Calculated properties

Q: What does DFT (r2SCAN) give for GaTa₂C MAX phase (P6₃/mmc) (uniaxial strain ε = +0.75% along [11̄00])?
A: The cell length c is 13.53 Å, the density ρ is 12.93 g cm⁻³, the ⟨dNN⟩ is 2.335 Å, the min. C–1NN distance is 2.179 Å, the d_max from C to its first coordination shell is 2.185 Å and the average strain perpendicular to the loading direction is -0.203 %.
In experiments on unstrained GaTa2C (P63/mmc), c = 13.57 Å (X-ray diffraction) and the density is 13.05 g/cm³ (theoretical density from lattice parameters).

Task: estimate the DFT (r2SCAN) result for Cu7Ag (P-6m2) (+1.5% biaxial strain in the (10-10) plane).
Answer: cell length c 4.268 Å, density ρ 9.229 g cm⁻³, ⟨dNN⟩ 2.538 Å, min. Cu–1NN distance 2.492 Å, d_max from Cu to its first coordination shell 2.746 Å and strain along the (101̄0) plane normal -1.754 %

Q: What does hybrid DFT (HSE06) give for trigonal Al₂In₂PAs₃ (P3m1) (+2.4% biaxial strain parallel to (101̄0))?
A: The cell length c is 13.88 Å, the density ρ is 4.351 g cm⁻³, the ⟨dNN⟩ is 2.496 Å, the min. Al–1NN distance is 2.408 Å, the d_max from Al to its first coordination shell is 2.535 Å and the strain along the (101̄0) plane normal is -1.522 %.

Q: What does hybrid DFT (HSE06) give for tetragonal GaCdZnLiSe₄ (I4̄) (+0.75% biaxial strain parallel to (110))?
A: The cell length c is 11.39 Å, the density ρ is 4.756 g cm⁻³, the ⟨dNN⟩ is 2.477 Å, the min. Li–1NN distance is 2.561 Å, the d_max from Li to its first coordination shell is 2.573 Å and the strain along the (110) plane normal is -0.619 %.

Task: estimate the r2SCAN+D3(BJ) result for Nb2Mo2S5Se3 (P3m1) (at 3 GPa) (remark: doubtful).
Answer: cell length c 23.19 Å

Task: estimate the DFT (r2SCAN) result for SiGe (P-4m2) (+1% uniaxial strain along [100]).
Answer: cell length c 11.03 Å, density ρ 3.895 g cm⁻³, ⟨dNN⟩ 2.393 Å, min. Ge–1NN distance 2.402 Å, d_max from Ge to its first coordination shell 2.444 Å and average strain perpendicular to the loading direction -0.178 %

Task: estimate the DFT (r2SCAN) result for D1a Ni₄W (uniaxial strain ε = -1.2% along [110]).
Answer: cell length c 3.539 Å, density ρ 12.29 g cm⁻³, ⟨dNN⟩ 2.500 Å, min. W–1NN distance 2.511 Å, d_max from W to its first coordination shell 2.539 Å and average strain perpendicular to the loading direction 0.428 %
When unstrained Ni4W (tetragonal b.c., ordered, I4/m) is measured, a = 5.73, c = 3.553 Å (X-ray diffraction).

Q: What does DFT (r2SCAN) give for Ti2TaVN2 (P4mm) (-1.5% biaxial strain in the (100) plane)?
A: The cell length c is 7.361 Å, the density ρ is 8.382 g cm⁻³, the ⟨dNN⟩ is 1.994 Å, the min. Ta–1NN distance is 2.074 Å, the d_max from Ta to its first coordination shell is 2.074 Å and the strain along the (100) plane normal is 1.383 %.

Task: estimate the DFT (r2SCAN) result for D019 WIr3 (P63/mmc) (+1.6% biaxial strain in the (11-20) plane).
Answer: cell length c 4.475 Å, density ρ 21.26 g cm⁻³, ⟨dNN⟩ 2.729 Å, min. W–1NN distance 2.733 Å, d_max from W to its first coordination shell 2.791 Å and strain along the (112̄0) plane normal -0.975 %
As measured, unstrained WIr3 (P63/mmc) has a = 5.499, c = 4.394 Å (powder, time-of-flight neutron diffraction).

Task: estimate the DFT (r2SCAN) result for rhombohedral Ir₃Te₄ (R3̄m) (+0.8% biaxial strain parallel to (112̄0)).
Answer: cell length c 36.78 Å, density ρ 10.70 g cm⁻³, ⟨dNN⟩ 2.631 Å, min. Te–1NN distance 2.666 Å, d_max from Te to its first coordination shell 2.702 Å and strain along the (112̄0) plane normal -0.672 %